Simulation summary

## C12H14CuN4O4 [P21, no. 4]
r2SCAN+rVV10 shifted to the HSE06 gap results
refractive index at long wavelengths: 1.65
electronic permittivity: 2.73
refractive index at 589 nm: 1.68
birefringence at long wavelengths: 0.092
birefringence at 589 nm: 0.096
Abbe number: 38

## MgCd3Zn2S6 [P3m1], -1% biaxial strain in the (11-20) plane
DFT-PBEsol results
volume: 22.3 Å³/atom

## NaNpSe2 [R-3m]
r2SCAN+rVV10 results
remark: One compound that might be among its lowest competing phases, Np2Se3 (from the Materials Project, space group I-42d, with 40 atoms in its primitive cell), went uncalculated, so the energy above the hull may be too low
energy above hull: 0.0 meV/atom

## Ni-Pt compound Ni5Pt [P-62m, no. 189]
DFT-r2SCAN results
absorption of a small sphere in water (400 to 700 nm): 13 μm²/μm³
absorption of a small sphere in water (700 to 1350 nm): 3.3 μm²/μm³

## La-Au-Zn compound La2AuZn [Pmma, no. 51]
DFT-r2SCAN results
electrons per atom (filled shells, Zn 3d): 9.9
band centre from the Fermi level (filled shells, Zn 3d): -7.17 eV

## Ni2(PO4)F [P21/c, no. 14]
r2SCAN+U results
largest atomic moment: 1.73 μB
magnetisation: 0.00 T
lead of parallel spins over the best other order: -6.5 meV per magnetic atom

## Th(110) on top of 4H SiC(11-20), fit 3
r2SCAN+rVV10 results
shortest distance across: 2.32 Å
interface dipole: -1.80 eV

## CaPt6Ga4 [P-6m2]
DFT-r2SCAN results
remark: metallic, and in good metals electrons carry most of the heat
bulk over shear modulus: 3.31
longitudinal sound speed: 4.18 km/s
transverse sound speed: 1.94 km/s
mean sound speed: 2.19 km/s
Debye temperature: 256 K
minimum lattice thermal conductivity: 0.69 W/(m K)

## Ca2Cu3Si5 (calcium copper silicide) [P-4m2, no. 115]
DFT-r2SCAN results
theoretical band gap: 0.00 eV

## Hf-Ta compound HfTa4 [C2/m, no. 12]
optB86b-vdW results
density of states within about 0.2 eV of the Fermi level: 1.490 states/eV per atom

## Li2In2SiSe6 [Cc, no. 9]
PBE+D3 results
lattice constant a: 12.611 Å
lattice constant b: 7.256 Å
lattice constant c: 12.567 Å
cell angle β: 110.39 degrees
observed: a = 12.621, b = 7.379, c = 12.58 Å (single crystal, 296 K, single-crystal diffraction, on the paper's own axes)

## β-Al0.5In0.5GaO3/β-Al0.75In0.25GaO3, (001) orientation, at the in-plane lattice constant of β-Al0.75In0.25GaO3
a dielectric-dependent hybrid + SOC results
electron barrier from the first layer into the second: 0.483 eV
theoretical first layer's gap: 4.816 eV
theoretical second layer's gap: 5.496 eV